Q: What does r2SCAN give for high-pressure clinoenstatite (magnesium metasilicate)?
A: The electronic permittivity by r2SCAN is 2.78.
Measurements on MgSiO3 (Pbca) find an electronic permittivity of 2.76 (along a, 60 K, polarised infrared reflectance).

Task: estimate the r2SCAN result for B3 magnesium selenide.
Answer: electronic permittivity by r2SCAN 4.24
As measured, MgSe (rock salt, Fm-3m) has an electronic permittivity of 5.9.

Task: estimate the r2SCAN result for In3GaO6 (Ia-3).
Answer: electronic permittivity by r2SCAN 4.28

Task: estimate the r2SCAN result for orthorhombic KTlSe (Pmn21).
Answer: electronic permittivity by r2SCAN 5.63

Q: What does r2SCAN give for rhombohedral gallium oxyhydroxide (R3m)?
A: The electronic permittivity by r2SCAN is 3.28.

Task: estimate the r2SCAN result for monoclinic Tl2Ge5S6 (P21/c).
Answer: electronic permittivity by r2SCAN 12.11

Task: estimate the r2SCAN result for monoclinic barium orthotitanate (P21/c).
Answer: electronic permittivity by r2SCAN 3.64

Q: What does r2SCAN give for CaPbO3 (Pnma)?
A: The electronic permittivity by r2SCAN is 5.36.

Q: What does r2SCAN give for monoclinic LiAl2Te3I (Cm)?
A: The electronic permittivity by r2SCAN is 5.36.

Q: What does r2SCAN give for BiSbO4 (P-1)?
A: The electronic permittivity by r2SCAN is 5.08.

Q: What does r2SCAN give for rhombohedral Ca4Se3S (R3m)?
A: The electronic permittivity by r2SCAN is 3.61.

Task: estimate the r2SCAN result for monoclinic SrTa2Si4O14 (Pc).
Answer: electronic permittivity by r2SCAN 3.03